First-principles data

Calculations on NbTaY2Si2 (P-4m2) with r²SCAN (remark: metallic, and in good metals electrons carry most of the heat) yield a carrier thermal conductivity LσT at 300 K calculated with PBEsol of 21 W/m-K, a bulk-to-shear modulus ratio of 1.85, a speed of longitudinal sound waves of 5.28 km s⁻¹, a S-wave velocity VS of 2.96 km s⁻¹, a mean acoustic wave velocity of 3.29 km s⁻¹, a T_Debye of 357 K and a minimum lattice thermal conductivity of 0.82 W/m-K.

With r²SCAN + SOC, we obtain for electrons in Cu2CdSnTe4 (I-42m) (remark: The undoped crystal's own electrons and holes change the coefficient by 10 μV/K or more up to 10¹⁹ per cm³ at 300 K, up to 10¹⁹ at 600 K and up to 10²⁰ at 900 K, and the second set's often at heavier doping and lower temperature too. Those values hang on the gap, and on giving electrons and holes the same relaxation time. r2SCAN usually makes a gap too narrow. HSE06 gives these bands a gap of 0.51 eV) a Seebeck coefficient S at T = 300 K and doping concentration 1e+18 cm⁻³ of -114 uV/K, a Seebeck coefficient S at T = 300 K and doping concentration 1e+19 cm⁻³ of -155 uV/K and a Seebeck coefficient S at T = 300 K and doping concentration 1e+20 cm⁻³ of -56 uV/K.

Calculations on hexagonal LiO (P63/mmc) (+0.8% biaxial strain in the (10-10) plane) with HSE yield a computed Eg of 4.16 eV. Measurements on unstrained LiO (P63/mmc) find an optical gap of 3.0 eV (powder, 295 K, UV/Vis diffuse reflectance).

Calculations on Pt2Pd4Ca (I4/mmm) with r²SCAN yield a ħω_p (intraband, unscreened) of 5.01 eV, a minimum unscreened plasma energy over polarizations of 4.58 eV, a first (lowest) plasmon energy of 7.49 eV, a −Re(ε)/Im(ε) at a wavelength of 633 nm of 0.46, an opaque-surface solar absorptance α_sol of 35 % and a daylight transmission at 10 nm thickness of 28 %.